DFT results

- anatase (titanium(IV) oxide): DFT-r2SCAN mean phonon thermal conductivity κph at a temperature of 300 K 12.16 W/(m K), κ_lat ⊥ c at 300 K 14.56 W/(m K), orientation-averaged phonon thermal conductivity at 300 K for isotopically pure material 12.20 W/(m K) [measured: TiO2 (I41/amd): thermal conductivity = 13.9 W/(m K) (film, 345 nm, in the basal plane, 295 K, beam-offset time-domain thermoreflectance); TiO2 (anatase, I41/amd): thermal conductivity = 5.7 W/(m K) (300 nm polycrystalline sputtered film, through-thickness, electrical conductivity below 3 S/m, pulsed light heating thermoreflectance)]
- ordered LiTa0.5Nb0.5O2 in P-6m2, 1/1 superlattice: DFT-PBEsol mean phonon thermal conductivity κph at a temperature of 300 K 21.85 W/(m K), κ_lat ⊥ c at 300 K 31.14 W/(m K), lattice contribution to the c-axis thermal conductivity at 300 K 3.280 W/(m K), orientation-averaged phonon thermal conductivity at 300 K for isotopically pure material 22.11 W/(m K)